Mg$_5$PtAu$_2$ (Pbam, No. 55) by r2SCAN => calculated band gap in the presence of spin-orbit coupling 0.00 eV
AgAl4Si (R-3m) by r2SCAN => ρ(300 K) 17.7 uOhm cm
GeAsSe glass (atomic ratio Ge:As:Se = 33:12:55) by r²SCAN+rVV10 (remark: a learned potential made the glass; this method failed its lab check; its conductivities tend to be low) => k$_{AF}$ (T = 300 K) 0.166 W/mK, coefficient of thermal diffusivity at room temperature 0.121 mm²/s
BaNiSi (P4/nmm, No. 129) by r²SCAN+rVV10 => real part of the dielectric constant at a wavelength of 633 nm -1.0, ε$_2$ at 633 nm 8.3
Hf$_2$Nb$_3$AlSi$_2$As (Pnma, No. 62) by r2SCAN => density ρ 8.65 g/cm^3, E$_{compound}$ − E$_{competing}$ phases 65 meV/atom, atomisation energy per atom 6.05 eV/atom, electronic density of states at the Fermi level N(E$_F$) 0.41 per eV per atom
Mg3ZnS4 (P-43m), electrons by r²SCAN with spin–orbit coupling => peak τ-scaled power factor σS²/τ at room temperature 2.1 ×10¹⁰ W/(m K² s), peak τ-scaled power factor σS²/τ at 600 K 7.1 ×10¹⁰ W/(m K² s), peak τ-scaled power factor σS²/τ at 900 K 20 ×10¹⁰ W/(m K² s)
Ga2AlP3 (Cm) by GLLB-SC => hole effective mass (harmonic mean over directions) 0.356 m_0
NbPdAu (Pnma, No. 62) by r2SCAN => Drude plasma frequency 4.89 eV, Fermi velocity v$_F$ (rms) 5.46 ×10⁵ m/s, ρλ 12.0 ×10⁻¹⁶ Ω m², smallest intraband plasma frequency 3.16 eV, maximum plasma frequency 6.33 eV, resistivity–mean free path product along the best axis 7.87 ×10⁻¹⁶ Ω m²
C$_{24}$H$_{20}$ClNO$_2$Te$_2$ (P-1, No. 2) by rVV10 => frequency of the lowest Γ-point optical mode (negative values denote imaginary frequencies) 27.71 cm-1
Hf$_2$Ta$_2$C$_3$ (R-3m, No. 166) by LDA => volume 12.6 Å³ per atom
wulfenite (PbMoO4) (I41/a), electrons by r²SCAN with spin–orbit coupling => thermopower S with 1e+18 carriers/cm³ at 900 K -752 μV K⁻¹, thermopower S with 1e+19 carriers/cm³ at 900 K -553 μV K⁻¹, thermopower S with 1e+20 carriers/cm³ at 900 K -355 μV K⁻¹, thermopower S with 1e+21 carriers/cm³ at 900 K -156 μV K⁻¹
La$_4$FeSb$_2$S$_{10}$ (Pbcm, No. 57) by PBE0 (remark: in its own antiferromagnetic order) => magnetic moment 0.00 μB/atom
Mg2Ti3 (C2/m) by r2SCAN => magnetic moment 0.00 μB/atom
Sr$_2$MnPdO$_6$ (R-3m, No. 166) by r²SCAN+U => magnetic moment 0.00 μB/atom
Mg3Sc4Rh (P4/mmm), (110) surface, 9.2 Å film by r²SCAN+D3(BJ)-ATM (remark: doubtful) => near-E$_F$ spin polarization 23.42 %
Mg (10-10) (P6$_3$/mmc)/Cu$_2$HgSiSe$_4$ (110) (Pmn2$_1$) by r²SCAN+rVV10 (remark: this method failed a lab check: work of separation) => separation work 0.94 J m-2
tetragonal Ag4USe5 (I4/m, no. 87) by r2SCAN => magnetic moment 0.00 μB/atom
NbW$_3$(10-11) surface (R-3m, No. 166) by r2SCAN => surface formation energy 3.65 J m-2
Pb3Bi2S6 (Cmcm) by vdW-DF2 => formation enthalpy -0.57 eV/atom
half-Heusler TiNiSn (F-43m), holes by r²SCAN with spin–orbit coupling (remark: The undoped crystal's own electrons and holes change the coefficient by 10 μV/K or more up to 10¹⁹ per cm³ at 600 K and up to 10²⁰ at 900 K, and the second set's often at heavier doping and lower temperature too. Those values, of which some even have their sign reversed, hang on the gap, and on giving electrons and holes the same relaxation time. HSE06 gives these bands a gap of 0.60 eV) => peak τ-scaled power factor σS²/τ at room temperature 23 ×10¹⁰ W/(m K² s), peak τ-scaled power factor σS²/τ at 600 K 56 ×10¹⁰ W/(m K² s), peak τ-scaled power factor σS²/τ at 900 K 86 ×10¹⁰ W/(m K² s)
Sc$_2$MgPt$_2$ (P4/mbm, No. 127) by r2SCAN => imaginary part of the interband dielectric function at 3 eV 12, imaginary part of the interband dielectric function at 5 eV 8.0
AgPdO2 (P2/m) by r²SCAN with spin–orbit coupling (remark: The undoped crystal's own electrons and holes change the coefficient by 10 μV/K or more up to 10¹⁸ per cm³ at 300 K, up to 10²⁰ at 600 K and up to 10²¹ at 900 K, and the second set's often at heavier doping and lower temperature too. Those values, of which some even have their sign reversed, hang on the gap, and on giving electrons and holes the same relaxation time. r2SCAN usually makes a gap too narrow. HSE06 gives these bands a gap of 1.23 eV) => 300 K conductivity-to-relaxation-time ratio (undoped) 0.035 ×10¹⁸ per Ω m s, 600 K conductivity-to-relaxation-time ratio (undoped) 1.1 ×10¹⁸ per Ω m s, 900 K conductivity-to-relaxation-time ratio (undoped) 4.1 ×10¹⁸ per Ω m s
Zr4O5N2 (Cm) by HSE06 => calculated bandgap 3.46 eV
Ba$_2$YUO$_6$ (I4/m, No. 87) by r²SCAN+U (remark: One compound that might be among its lowest competing phases, Ba17U11O42 (from the Materials Project, space group P-1, with 70 atoms in its primitive cell), went uncalculated, so the energy above the hull may be too low) => hull distance 0.0 meV/atom
Rb$_2$HgCdF$_6$ (Fm-3m, No. 225) by r2SCAN => hull distance 7 meV/atom, atomisation energy per atom 3.27 eV/atom, density ρ 5.53 g/cm^3, energy of formation including the spin-orbit interaction -2.429 eV/atom
Ag$_{12}$CuIn$_3$ (P4/mmm, No. 123), ε_[110] = +2.4%, uniaxial by PBEsol => volume 17.2 Å³ per atom
La$_6$C$_2$O$_3$N (C2/m, No. 12) by r2SCAN => imaginary part of the interband dielectric function at 3 eV 2.9, imaginary part of the interband dielectric function at 5 eV 3.8
Ag$_{16}$Hg$_7$PdGe$_8$S$_{32}$ (P1, No. 1) by r²SCANh => volume 22.8 Å³ per atom
Sr$_2$Co$_2$O$_5$ (C2, No. 5) by r²SCAN+U => magnetic moment 0.00 μB/atom
Ag$_3$SbS$_4$ (I-42m, No. 121), p-type conduction by HSE06 with spin–orbit coupling => thermopower S with 1e+18 carriers/cm³ at room temperature 612 μV K⁻¹, thermopower S with 1e+19 carriers/cm³ at room temperature 416 μV K⁻¹, thermopower S with 1e+20 carriers/cm³ at room temperature 233 μV K⁻¹, thermopower S with 1e+21 carriers/cm³ at room temperature 86 μV K⁻¹
PtTi$_4$S$_8$ (C2/m, No. 12) by r2SCAN => second-order elastic constant C$_{46}$ -10.4 GPa
Ba$_2$Sn$_7$ (R-3m, No. 166) by r2SCAN => DOS at E$_F$ 0.58 per eV per atom